DFT results

| crystal | space group | system | theory | remark | result | measured |
|---|---|---|---|---|---|---|
| rock salt baria | No. 225 | - | PBEsol | - | Hill-averaged shear modulus GH 37.74 GPa; Young's modulus (Voigt–Reuss–Hill average) 97.55 GPa; c11 136.7 GPa; c12 49.23 GPa; c44 34.20 GPa; ω_max(Γ) of the simulation cell 166.6 1/cm | shear modulus = 36.79 GPa (rock salt, 296 K, adiabatic, Hill average of single-crystal constants, ultrasonic pulse), C11 = 125.7 GPa (single crystal, 293 K, ultrasonic), C12 = 49 GPa, C44 = 34 GPa (NaCl structure) |
| Li14Na6Si5O20 | No. 1 | O interstitial | r²SCAN | - | binding energy Eb of one inserted O atom 0.10 eV; lattice volume expansion due to a single oxygen interstitial 8.2 Å³; net cell magnetic moment change ΔM for one added O atom 0.00 Bohr magnetons | - |
| Mn2Sc3Si3 | No. 63 | double counting: fixed, kelvin: 600 | PBEsol+DMFT at 600 K with a fixed double counting | - | magnetic-ion contribution to the states at the poorer edge of the DMFT gap (0 if there is no gap or a wide band sets it) 0.0 % | - |
| PbCs2I2Cl2 | No. 139 | - | r²SCAN | - | magnetic moment per atom 0.00 μB/atom | - |
| cubic BaZrO3 | Pm-3m | - | PBE | - | softest optical mode frequency at q = 0 (negative if unstable) 92.74 1/cm; average ε∞ 4.850; n_avg (long-wavelength limit, mean over directions) 2.202; extraordinary minus ordinary refractive index 0.000 | electronic permittivity = 4 |
| Rb3Ag3F13 | P1 | metal: Li | r²SCAN | - | cathodic limit vs. Li 6.11 V; first-step Li uptake capacity 31 mAh/g | - |
| LaNi2AsN | Cmcm | - | r²SCAN | - | theoretical E_gap 0.00 eV | band gap = 0 eV (metallic, no gap) |
| BeZnS2 | P-4m2 | +1% uniaxial strain along [100], other dimensions held | PBEsol | - | theoretical direct gap Eg,dir 3.020 eV | - |
| VNbBa3O8 | No. 160 | - | HSE06 | - | theoretical minimum vertical gap between the valence and conduction bands 5.62 eV | - |
| YZrSb | P4/nmm | - | r²SCAN+rVV10 | - | heat of formation -0.97 eV atom⁻¹ | - |
| layered lithium cobalt dioxide | - | (10-10)-plane biaxial strain: -1% | PBEsol | without LO-TO splitting | ω_max(Γ) 594 1/cm | unstrained LiCoO2 (rhombohedral layered, R-3m): highest zone-centre phonon = 595 cm⁻¹ (Raman spectroscopy) |
| AlGaGd | No. 194 | - | r²SCAN | - | bulk modulus 69 GPa | - |
| Ho2S3 (diholmium trisulfide) | No. 148 | - | r²SCAN+rVV10 | - | formation energy with respect to competing phases 39 meV per atom | - |
| PaInO4 | No. 13 | - | r²SCAN | - | electronic dielectric permittivity εel (r2SCAN meta-GGA) 5.18 | - |
| B2 PdCu | Pm-3m | +2.4% biaxial strain in the (001) plane | SevenNet-0 (machine-learned potential) | - | softest optical mode frequency at q = 0 (negative if unstable) 185.2 1/cm | - |
| BiTbTe3 | No. 160 | - | r²SCAN+rVV10 | - | volume 34.6 Å³ per atom | - |
| MoBa3N3 | No. 176 | - | r²SCAN+rVV10 | - | D_calc 5.43 g cm⁻³; formation energy with respect to competing phases 17 meV per atom; DOS(EF) 0.14 per eV per atom | - |
| Fe2CuLu4O12 | No. 5 | - | r²SCAN+U | - | D_calc 8.18 g cm⁻³; formation energy with respect to competing phases 88 meV per atom | - |
| half-Heusler LiMgBi | F-43m | - | r²SCAN+rVV10 | - | shear modulus μ 26 GPa; modulus of elasticity 62 GPa | - |
| InAl7P5As3 | Cm | - | GFN1-xTB (tight binding) | - | bulk modulus 66 GPa | - |
| V2LiF7 | No. 71 | - | r²SCAN+rVV10 | the magnetic order is undecided | magnetic moment per atom 0.40 μB/atom | - |
| GeS2 (germanium disulphide) | No. 137 | - | r²SCAN+D4 | - | heat of formation -0.37 eV atom⁻¹ | GeS2 (P21/c): formation enthalpy = -125 kJ/mol, or -0.431 eV per atom (at 298 K, by fluorine bomb calorimetry) |
| Au2SrO4 | No. 88 | - | r²SCAN+rVV10 | - | D_calc 9.37 g cm⁻³; formation energy with respect to competing phases -218 meV per atom; cohesive energy of the solid 4.28 eV atom⁻¹ | - |
| cubic perovskite HgRbF3 | - | - | r²SCAN | - | volume 18.7 Å³ per atom | volume = 17.86 Å³/atom (diffraction) |
| TlBiCu2O4 | Imm2 | - | r²SCAN | - | volume 14.1 Å³ per atom | - |
| Ga2Co3Y | No. 191 | - | r²SCAN | - | D_calc 7.57 g cm⁻³; formation energy with respect to competing phases 76 meV per atom; cohesive energy of the solid 4.31 eV atom⁻¹; DOS(EF) 0.56 per eV per atom | - |
| Bi2InMgCs | No. 119 | - | r²SCAN+rVV10 | - | magnetic moment per atom 0.00 μB/atom | - |
| Tl2Te2Br | No. 139 | - | r²SCAN | - | heat of formation -0.49 eV atom⁻¹ | - |
| PaP3 | No. 194 | - | r²SCAN | - | heat of formation -0.77 eV atom⁻¹ | - |
| Nb6SnSb | Pm-3 | (111) surface | r²SCAN | - | work function φ 3.86 eV | - |
| ZrAlTe | No. 129 | - | r²SCAN+rVV10 | - | heat of formation -0.70 eV atom⁻¹ | - |
| Mo3Ti | No. 10 | - | EAM (force field) | without LO-TO splitting | ω_max(Γ) 298 1/cm | - |